Formula	Space group	Method	Result
Br2Ca3Co2O4	Immm, no. 71	r²SCAN+rVV10	ΔE_f -2.20 eV/atom
GaLiO4Zn2	I-42m, no. 121	a hybrid's calculation of manganese's light (HSE06 ΔSCF on r²SCAN+U's structure, scaled to measurement)	emission energy E_em of Mn²⁺ 2.34 eV
Ag3GaI2Te2	P-4m2, no. 115	r²SCAN+rVV10	hole effective mass in the heaviest direction 1.35 mₑ; splitting between the top two valence bands at the VBM 0.00 eV; smallest splitting between the lowest and next conduction bands near the conduction band minimum 1.31 eV; minimum splitting between the top two valence bands near the VBM 0.00 eV
B2GdRh6Sn	Fm-3m, no. 225	r2SCAN meta-GGA	ρ_calc 10.63 g cm⁻³; cohesive energy 5.81 eV/atom; density of states at the Fermi energy 0.58 per eV per atom
PtCrO4	I41md	PBEsol+DMFT at 600 K, paramagnetic	largest instantaneous local magnetic moment along one axis from DMFT 2.70 μ_B; maximum persistent local magnetic moment along one axis in the paramagnetic state (DMFT) 2.4 μ_B; DMFT bandgap E_g in the PM phase 0.0 eV
Fe(IO3)3	P63	r2SCAN meta-GGA	V/N 14.7 Å3/atom
CaLiO3Tl	C2/m, no. 12	r²SCAN, of the electrons alone	index of refraction 2.120; Δn 0.152
NiRu	P4/mmm, no. 123	DFT (PBEsol)	lowest optical phonon frequency at Γ (imaginary shown as negative) 186.9 cm-1; phonon-limited in-plane resistivity ρ_ab at 300 K 10.11 uOhm cm; phonon-limited electrical resistivity ρ_c at 300 K 11.55 uOhm cm; electron-phonon coupling constant λ 0.504; mean free path l_e of conduction electrons at 300 K 4.542 nm